First-principles data

Within r²SCAN, Na₂La₄Ta₂S₁₁O in P1 is found to have a volume of 22.8 Å³ per atom.

Cr3Si-type V₃Ge (-0.5% uniaxial strain along [001]) was studied in HSE12s, where its volume equals 13.1 Å³ per atom. When unstrained V3Ge (Pm-3n) is measured, the volume is 13.61 Å³/atom (diffraction).

TaCo₃ in R3̄m was studied in r²SCAN, where its volume equals 11.8 Å³ per atom. In experiments on it, the volume is 12.21 Å³/atom (diffraction).

Within r²SCAN, a random alloy of AgIn0.733Sc0.267O2 in R-3m is found to have a volume of 14.5 Å³ per atom.

KLiNd₂Mo₄O₁₆ in C2/c was studied in r²SCAN, where its volume equals 13.9 Å³ per atom. In the lab, it shows a volume of 13.83 Å³/atom (diffraction).

Within optB88-vdW, Sn₄SSeTe₂ in R3m (+2.4% biaxial strain in the (11-20) plane) is found to have a volume of 32.4 Å³ per atom.

Rb2NbBr6 in Fm-3m was studied in BEEF-vdW, where its volume equals 36.2 Å³ per atom.

Within HSE03, USb in Pm-3m is found to have a volume of 26.5 Å³ per atom. Experimentally, USb (Fm-3m) has a volume of 29.85 Å³/atom (diffraction).

Within BEEF-vdW, TiWNiAl₅ in P2 (+1.5% uniaxial strain along [010]) is found to have a volume of 15.0 Å³ per atom.

Mg₂Zn₂InNS₄ in P3m1 was studied in r²SCAN, where its volume equals 17.9 Å³ per atom.

Ru₂O₂F₃ in C2/c was studied in r²SCAN, where its volume equals 11.1 Å³ per atom.

CaAg4Zn in Pmma was studied in r²SCAN, where its volume equals 19.6 Å³ per atom.